{"compound": "In2O3", "space_group": "Pbcn", "system": "+3% biaxial strain in the (010) plane, other dimensions held", "lab value": "In2O3 (Ia-3): highest zone-centre phonon = 636 cm⁻¹ (at 10 K, by Raman spectroscopy, on a single crystal)", "method": "r²SCAN", "remark": "without LO-TO splitting", "highest Γ-point phonon frequency [1/cm]": 563}
{"compound": "PbZn3SeTe3", "space_group": "Amm2", "method": "GGA-PBEsol", "remark": "without LO-TO splitting", "highest Γ-point phonon frequency [1/cm]": 199}